Calculated properties

| crystal | symmetry | method | remark | E<sub>form</sub> [eV/atom] | experiment |
|---|---|---|---|---|---|
| rhombohedral CaLa<sub>2</sub>NiPt<sub>8</sub> | R-3m | DFT-r2SCAN | - | -0.9 | - |
| orthorhombic MoRuSi | Pnma | DFT-HSE06 | - | -0.5 | - |
| V3Ge | Cmcm | DFT-r2SCAN | - | -0.3 | V3Ge (cubic, Pm-3n): formation enthalpy -141.2 kJ/mol (298 K) |
| ScSiTe3 | P-31m | SCAN+rVV10 | - | -0.7 | - |
| monoclinic Li<sub>2</sub>SnO<sub>3</sub> | C2/c | DFT-r2SCAN | - | -2.1 | - |
| cubic Ca<sub>2</sub>Si | - | DFT-r2SCAN | - | -0.5 | Ca2Si (Pnma): formation enthalpy -168 kJ/mol (powder, 298 K, Knudsen effusion mass spectrometry and microbalance) |
| shirokshinite (KNaMg<sub>2</sub>Si<sub>4</sub>O<sub>10</sub>F<sub>2</sub>) | - | DFT-r2SCAN | - | -3.1 | - |
| orthorhombic Mg<sub>3</sub>Y<sub>6</sub>Al<sub>2</sub>In | Immm | PET-OMat-S (machine-learned potential) | - | -0.3 | - |
| tetragonal BeSiSb<sub>2</sub> | I-42d | DFT-PBEsol | - | 0.1 | - |
| monoclinic AgAuC<sub>4</sub>S<sub>4</sub>O<sub>12</sub>F<sub>12</sub> | C2/c | r²SCAN+rVV10 | - | -1.4 | - |
| tetragonal MgCu<sub>2</sub>SnSe<sub>4</sub> | P-42m | DFT-HSE06 | doubtful: it includes the strain energy of another functional's geometry | -0.6 | - |
| trigonal PdPtNiTe<sub>6</sub> | P312 | DFT-r2SCAN | doubtful: it includes the strain energy of another functional's geometry | -0.3 | - |
| Ti5AgSb3 | P63/mcm | DFT-r2SCAN | - | -0.5 | - |
| NbV3Sn2C2 | P3m1 | DFT-r2SCAN | - | -0.4 | - |
| orthorhombic Sc<sub>5</sub>MnRh<sub>6</sub> | Immm | DFT-r2SCAN | - | -1.0 | - |
| CaYSeS | R3m | DFT-r2SCAN | - | -2.2 | - |